| compound | symmetry | system | method | remark | result | experiment |
|---|---|---|---|---|---|---|
| BH3 | Pm-3m | - | PBEsol+SOC | - | calculated energy gap 0.0 eV | - |
| SrHfN2 | P63/mmc, hexagonal | - | r2SCAN+rVV10, averaged at 300 K | - | average effective mass of holes 0.76 m₀ | - |
| VO | Cm, monoclinic | transition: Néel | r2SCAN+U linear response | - | Weiss temperature from linear-response exchange parameters -1759 K | - |
| Zr2SiO6 | C2/c, monoclinic | - | HSE06 | - | calculated smallest valence-to-conduction band separation at the same k-point 5.78 eV | - |
| CrMnIr2B2 | Amm2, orthorhombic | - | PBE | - | lattice parameter along the a axis 2.946 Å; unit cell dimension b 15.22 Å; length of lattice vector c 8.796 Å | - |
| Sb2SSeTe | R3m | sheet, 1 layer | PET-MAD-S 1.6+D3(BJ) (machine-learned potential) | - | cleaving energy 0.4 J/m2 | - |
| RaB2S4 | P4/n | temperature: 300 | Boltzmann equation in r2SCAN+rVV10 | - | average lattice thermal conductivity at 300 K from the Boltzmann transport equation with r2SCAN 6.51 W/m-K | - |
| C15 LaRu2 | - | - | LDA | - | E_f -0.1 eV/atom | - |
| Li6O3(O2)5 | Pm, monoclinic | - | r2SCAN | - | density 2.28 g cm⁻³; signed distance to the hull of all other phases (positive above) 96 meV per atom; energy of cohesion 3.32 eV/atom; DOS at the Fermi level 0.23 per eV per atom | - |
| β-InSe | - | (0001)-plane biaxial strain: -1.5% | r2SCAN+D3(BJ)-ATM | - | hole effective mass (harmonic mean over directions) 0.280 m₀; elastic strain energy 3.668 meV per atom; average in-plane stress (tensile positive) -1.343 GPa | unstrained InSe (3-layer polytype, R3m): hole mass 0.73 m_e (in the basal plane, photoluminescence of acceptor levels) |
| RhIrO3 (10-1) | P21/c, monoclinic | - | r2SCAN | - | surface energy γ 1.8 J/m2 | - |
| Ca3SiO | P63/mmc, hexagonal | temperature: 300 | PET-OMat, anharmonic (SCPH), at 300 K, on a structure that the potential relaxed and DFT didn't | - | SCPH atomic volume at 300 K using a machine learning interatomic potential 21.60 Å3/atom | Ca3SiO (Pnma): volume 20.98 Å³/atom (diffraction) |
| perovskite KZnF3 | Pm-3m, cubic | under 12 GPa pressure | PET-MAD-S 1.6 (machine-learned potential) | - | volume per atom 12 Å3/atom | KZnF3 (Pm-3m) at ambient pressure: volume 13.29 Å³/atom (diffraction) |
| rock-salt HfN | Fm-3m | -1.2% biaxial strain in the (110) plane | PBEsol | - | density 14.23 g cm⁻³; avg. NN distance rNN 2.224 Å; smallest first-neighbour distance of hafnium 2.224 Å; longest center-to-vertex distance in the Hf coordination polyhedron 2.247 Å; strain perpendicular to the (110) plane 0.874 % | unstrained HfN (Fm-3m): density 14 g/cm³ |
| MgSiAs2 | P3m1, trigonal | - | PET-OMAD-S (machine-learned potential) | - | lowest q = 0 optical phonon frequency ν_opt (minus sign if imaginary) 62.42 cm-1 | - |
| ZnIn2I4 | P21, monoclinic | - | r2SCAN | - | calculated energy gap 2.6 eV | - |
| Ba2NiO3 | Immm, orthorhombic | gap: HSE06, wavelength: 589, thickness: 500 | r2SCAN with independent particles and HSE06's gap, at 589 nm | - | refractive index at 589 nm (for photon energies below the direct gap) 2.17; birefringence at 589 nm (if below the direct band gap) 0.111 | - |
| PbNb2O6 | P-31m, trigonal | - | r2SCAN | - | volume per atom 14 Å3/atom | PbNb2O6 (R3m): volume 13.62 Å³/atom (diffraction) |
| ZnI3Br | I4122, tetragonal | - | PBE | - | calculated smallest valence-to-conduction band separation at the same k-point 1.99 eV | - |
| hR6-CaSi2 | - | - | SevenNet-l3i5 (machine-learned potential) | - | volume per atom 22 Å3/atom | CaSi2 (P-3m1): volume 22.25 Å³/atom (diffraction) |
| MnFePd6 | Fm-3m | -1.5% biaxial strain in the (001) plane | PBEsol | - | density of electronic states g(E) within roughly 0.2 eV on either side of the Fermi level 0.751 states/eV per atom; largest single-site spin moment (m_max) 3.810 μ_B; elastic strain energy 4.358 meV per atom; average in-plane stress (tensile positive) -3.449 GPa | - |
| AgAl | P63/mmc, hexagonal | - | r2SCAN | - | volume per atom 16 Å3/atom | AgAl (R-3m): volume 17.18 Å³/atom (diffraction) |
| PbLa2Se4 | I-42d, tetragonal | - | r2SCAN+rVV10 | - | incompressibility 64 GPa | - |
| TlRuO3 | R-3, rhombohedral | - | r2SCAN | - | E_f -1.1 eV/atom | - |
| SrAlGe | P-6m2 | - | r2SCAN+rVV10 | - | resistivity–mean free path product in the basal plane 17.30 10⁻¹⁶ Ω m²; ρ0λ along c 26.96 10⁻¹⁶ Ω m² | - |
| NiAs-type MnSe | P63/mmc | - | r2SCANh | - | volume per atom 20 Å3/atom | MnSe (P63mc): volume 24.70 Å³/atom (diffraction) |
| ZnTiN2 | Pmc21, orthorhombic | - | r2SCAN | - | rigidity modulus 61 GPa; Young's modulus 164 GPa | - |
| MoPd3 | I4/mmm, tetragonal | - | LDA (VWN) | - | density of electronic states g(E) within roughly 0.2 eV on either side of the Fermi level 0.758 states/eV per atom; average Fermi velocity 3.759 10⁵ m/s | - |
| BaLa2Ti2O7 | I4/mmm | - | r2SCAN | the magnetic order is undecided | magnetic moment 0.0 μB/atom | - |
| Li7TaO6 | R3, rhombohedral | - | r2SCAN | - | volume per atom 9 Å3/atom | - |
| Pm3Y2S4 | P-3m1, trigonal | - | r2SCAN+rVV10 | 4f moments left out | largest atomic magnetic moment 0.16 μ_B; spontaneous magnetization 0.06 T; unsigned degree of spin polarisation at EF 7 %; energy of the lowest non-ferromagnetic order relative to the ferromagnetic state 25 meV per magnetic atom | - |
| GeO2 | I41/amd, tetragonal | - | PET-OMAD-S (machine-learned potential) | - | volume per atom 10 Å3/atom | GeO2 (P42/mnm): volume 9.26 Å³/atom (diffraction) |